Laboratory data

- HfNi (Cmcm, Z = 4, polycrystal, 295 K, X-ray diffraction): conventional cell volume (measured) 127.9 Å³
- Cr3Ru (A15, Pm-3n, 8 atoms per cell): conventional cell volume (measured) 102 Å³
- Si (P-3m1, 58 atoms per cell, diffraction): conventional cell volume (measured) 1368 Å³
- C5H9NS2 (P-1, 34 atoms per cell, 293 K, diffraction): conventional cell volume (measured) 367.1 Å³
- CuC3N7H4 (P-1, 30 atoms per cell, 173 K, diffraction): conventional cell volume (measured) 343.7 Å³
- Sc4Mn4Si7 (Zr4Co4Ge7 type, I4/mmm, Z = 4, X-ray diffraction): conventional cell volume (measured) 891.5 Å³
- NaNdSe2 (α-NaFeO2 type, R-3m, 12 atoms per cell, hexagonal axes): conventional cell volume (measured) 325.7 Å³
- URe2 (MgZn2 type, P63/mmc, Z = 4, high-temperature form): conventional cell volume (measured) 218.8 Å³
- Ga2Ir (Cmcm, Z = 12, diffraction): conventional cell volume (measured) 551.6 Å³
- PbS (Fm-3m, 8 atoms per cell, 295 K, synchrotron X-ray powder diffraction): conventional cell volume (measured) 209.6 Å³
- MgB2 (AlB2-type hexagonal, P6/mmm, Z = 1, x-ray powder diffraction): conventional cell volume (measured) 29.06 Å³
- (NH4)2PtBr6 (K2PtCl6 type, cubic, Fm-3m, Z = 4, X-ray powder diffraction): conventional cell volume (measured) 1115 Å³